Calculated properties

compound  symmetry  system  theory  remark  result  measured
Cs2Pa3PuO12  R-3m  -  r²SCAN  -  mean Cs Bader volume 42.5 Å^3; mean Pa Bader volume 15.9 Å^3; mean Pu Bader volume 13.0 Å^3; mean O Bader volume 17.6 Å^3  -
orthorhombic NdRhSi2  No. 63  -  r²SCAN  -  ħω_max 47 meV  -
orthorhombic bismuth orthovanadate  No. 60  temperature: 300  Boltzmann equation in PET-MAD, on a structure that the potential relaxed and DFT didn't  -  direction-averaged lattice thermal conductivity at 300 K from the phonon BTE with a machine-learning interatomic potential 1.40 W m⁻¹ K⁻¹; maximum directional lattice thermal conductivity κ_lat at T = 300 K (BTE with MLIP force constants) 1.73 W m⁻¹ K⁻¹; Boltzmann-transport lattice thermal conductivity κl along the poorest-conducting direction at 300 K from a machine-learned force field 0.89 W m⁻¹ K⁻¹; κph anisotropy ratio (max/min, 300 K, MLFF + BTE) 1.94; MLIP-BTE average κ_lat at 300 K with no isotope scattering 1.40 W m⁻¹ K⁻¹; mean relative phonon linewidth at 300 K (BTE, machine-learning potential) 5.49 %  BiVO4 (C2/c): thermal conductivity 1.74 W/(m K) (polycrystal, 96% dense, 295 K, laser flash diffusivity with DSC heat capacity)
orthorhombic Ba3Ti2O7  No. 42  under an applied pressure of 7.5 GPa  GGA-PBEsol  -  theoretical bandgap energy 1.92 eV  -
orthorhombic LaZnSi  No. 74  -  HISS  -  density of states N(E) averaged over approximately EF ± 0.2 eV 0.375 states/eV per atom  -
triclinic ZnInAlTeSe3  No. 1  n-type conduction  HSE06 + SOC  -  maximum PF/τ at 300 K with a Seebeck coefficient of at least 100 μV/K in magnitude 1.7 ×10¹⁰ W/(m K² s); maximum PF/τ at 600 K with a Seebeck coefficient of at least 100 μV/K in magnitude 5.2 ×10¹⁰ W/(m K² s)  -
a-Si0.6Al0.4O1.1N0.47 deposited on GaN  -  -  r2SCAN with hybrid band edges  a learned potential made the glass; this method failed a lab check: barrier for electrons  conduction-edge offset (barrier for electrons) 2.781 eV  -
orthorhombic Sr2GaSbS5  No. 36  -  r2SCAN + SOC  -  magnitude of the valence-band spin splitting 1 meV; conduction-band spin splitting Δc 12 meV; spin-splitting coefficient αCB 0.20 eV Å  -
cubic strontium pyroantimonate  No. 227  -  HSE  -  formation enthalpy -2.06 eV/atom  -
ferroelectric lithium metatantalate  No. 161  uniaxial strain ∥ [0001]: +3%, transverse dimensions constant  HSE06+BSE  -  Eb (lowest direct exciton) 0.579 eV; BSE refractive index at 589 nm 2.346  unstrained LiTaO3 (R3c): refractive index 2.175 (single crystal, at 589 nm)
triclinic TiV15O24  No. 1  -  r2SCAN+U shifted to the HSE06 gap  -  theoretical optical absorption onset relative to Eg 0.42 eV; absorption coefficient at 589 nm from direct transitions 21 per μm; η_max of an ideal 0.5 μm thick solar cell (direct transitions only) 18.4 %  -
orthorhombic NiPtCuAl  No. 47  -  GGA-PBEsol  -  min. optical phonon freq. at Γ (imag. as negative) 134.8 cm⁻¹  -
film of fcc Au (111) on tetragonal HfO2 (001)  -  -  r2SCAN+rVV10  -  minimum atom–atom distance between film and substrate 2.36 angstrom; interface dipole Δ 0.16 eV  -
cubic MoZn3  No. 221  -  r²SCAN  -  G 88.9 GPa; Young's modulus E 224 GPa; lateral contraction ratio ν 0.26; density 8.66 g/cc; bulk modulus 154 GPa; universal elastic anisotropy index 0.18  -
hexagonal Zr2SbP  No. 194  -  r²SCAN  -  relative change in cell parameter a (%) for a relative volume change of 1% 0.37; percentage lattice strain Δc/c at 1% volume dilatation 0.26  -
rhombohedral La2ZnRhO6  No. 148  -  r²SCAN  -  ρλ along the worst axis 452 ×10⁻¹⁶ Ω m²; spin polarization P of the electric current -100 %  -
alpha-calcium pentafluoroaluminate  -  n-type conduction  r2SCAN + SOC  -  Seebeck coefficient α for a doping density of 1e+18/cm³ at 600 K -512 uV/K; Seebeck coefficient α for a doping density of 1e+19/cm³ at 600 K -316 uV/K; Seebeck coefficient α for a doping density of 1e+20/cm³ at 600 K -138 uV/K  -
UMoB4  Cmmm  -  r²SCAN  metallic, and in good metals electrons carry most of the heat  bulk-to-shear modulus ratio 1.14; longitudinal sound velocity 7.14 km s⁻¹; shear sound velocity 4.54 km s⁻¹; Debye-averaged speed of sound 4.99 km s⁻¹; T_Debye 677 K; minimal lattice thermal conductivity (k_min) 1.9 W m⁻¹ K⁻¹  -
orthorhombic Gd2Rh2Pb  No. 65  -  r²SCAN  -  Rh–Pb nearest-neighbor distance 2.77 angstrom; Gd–Rh nearest-neighbor distance 2.84 angstrom  -
GdYCBr2  P3m1  -  r2SCAN+rVV10  -  electron band mass 0.46 m_0  -
IrPdP  P4/nmm  -  r²SCAN  -  bulk modulus K 186 GPa  -
tetragonal Ag3F4  No. 139  -  r²SCAN  -  Ag 4d projected DOS at the Fermi level (states/eV per Ag atom) 0.87; F 2p projected DOS at the Fermi level (states/eV per F atom) 0.33  -
monoclinic MgCd2Te3  No. 9  -  r2SCAN+rVV10  -  stiffness coefficient c44 11.6 GPa; stiffness coefficient c55 11.6 GPa; stiffness coefficient c66 15.3 GPa; stiffness coefficient c15 5.2 GPa; stiffness coefficient c25 -5.3 GPa; stiffness coefficient c35 -0.1 GPa  -
monoclinic PtInGe  No. 12  -  r²SCAN  -  ρλ along the worst axis 20.0 ×10⁻¹⁶ Ω m²  -
monoclinic K2SrThS4  No. 10  -  r2SCAN+rVV10 shifted to the HSE06 gap  -  direct optical absorption onset E_onset at 1 μm⁻¹ 3.84 eV; theoretical optical absorption onset relative to Eg 0.60 eV; direct optical absorption onset E_onset at 10 μm⁻¹ 4.16 eV; absorption coefficient at 589 nm from direct transitions 0.00 per μm; η_max of an ideal 0.5 μm thick solar cell (direct transitions only) 0.8 %  -
triclinic iron(III) phosphate  No. 2  -  r2SCAN+U  -  largest local spin moment inside an integration sphere 3.91 μ_B  FePO4 (Pnma): ordered moment 4.15 μB (for Fe, at 2 K, by neutron diffraction, on a powder)
tetragonal dicalcium magnesium disilicate  No. 113  -  optB88-vdW  -  a-axis length 7.845 angstrom; cell length c 5.002 angstrom  a = 7.86, c = 5.024 Å (diffraction)
BePd/Si (110) Schottky contact  -  -  r²SCAN  -  interfacial energy γ 0.65 J/m2  -
tetragonal MnAu7In2Sb2  No. 139  -  r²SCAN  -  formation enthalpy -0.11 eV/atom  -
tetragonal YInWO6  No. 102  -  r²SCAN  -  ν of the strongest IR band 329 cm⁻¹; integrated IR intensity (strongest peak) 3031 km/mol; summed IR intensity ΣI_IR 12119 km/mol; wavenumber of the highest-lying longitudinal polar phonon 834 cm⁻¹  -
Ba2Sr13  P-1  neutral Sr vacancy, site 1a at 0 0 0, Sr-rich  r²SCAN  -  energy of formation 0.86 eV  -
tetragonal CaAuAl  No. 129  -  AM05  -  density of states N(E) averaged over approximately EF ± 0.2 eV 0.500 states/eV per atom  -